Simulation summary

When BeCl<sub>2</sub> [P-4m2, tetragonal] is calculated with r2SCAN+rVV10, the total magnetic moment per atom is 0.00 Bohr magnetons per atom.
We ran vdW-DF-C09 on MnNi<sub>3</sub>S<sub>4</sub> [P-43m, cubic] and found that its enthalpy of formation is -0.64 eV per atom.
We ran r2SCAN+rVV10 shifted to the HSE06 gap on the thallium lanthanum cerium selenide Tl₃La₂CeSe₆ [C2/m] and found that its calculated energy difference ΔE (absorption onset minus band gap) is 1.93 eV, its photon energy at which the direct absorption coefficient reaches 10 μm⁻¹ is 4.55 eV, its linear absorption coefficient (direct transitions, 589 nm) is 0.00 per μm and its photovoltaic efficiency limit of a 0.5 μm film from direct optical transitions is 2.8 %.
We ran r²SCAN on alpha-Bi(SeO<sub>3</sub>)Cl and found that its V/N is 18.8 Å^3/atom. Experimentally, Bi(SeO3)Cl (Pna21) has a volume of 18.27 Å³/atom (diffraction).
When Sr<sub>4</sub>GeBr<sub>4</sub> [C2/m, monoclinic] is calculated with r2SCAN+rVV10, the nearest-neighbour Sr–Ge distance is 2.99 Å and the nearest-neighbour Sr–Br distance is 3.13 Å.
We ran r²SCAN on SrPd<sub>2</sub>Al<sub>8</sub> [C2/m, monoclinic] and found that its elastic stiffness C44 is 64.0 GPa, its elastic stiffness C55 is 48.9 GPa, its elastic stiffness C66 is 45.1 GPa, its elastic stiffness C15 is 7.3 GPa, its elastic stiffness C25 is -16.8 GPa and its elastic stiffness C35 is -1.8 GPa.
We ran r²SCAN on a (100)-oriented surface of AlAsO<sub>4</sub> [I-4, tetragonal] (O-terminated, with O and AlAs beneath) and found that its energy of occupied surface states above the valence band maximum is 1.72 eV and its direction-averaged surface stress (tensile positive) is 1.9 N/m.
When zinc-blende BP [F-43m, cubic] is calculated with r²SCAN, the total magnetic moment per atom is 0.00 Bohr magnetons per atom.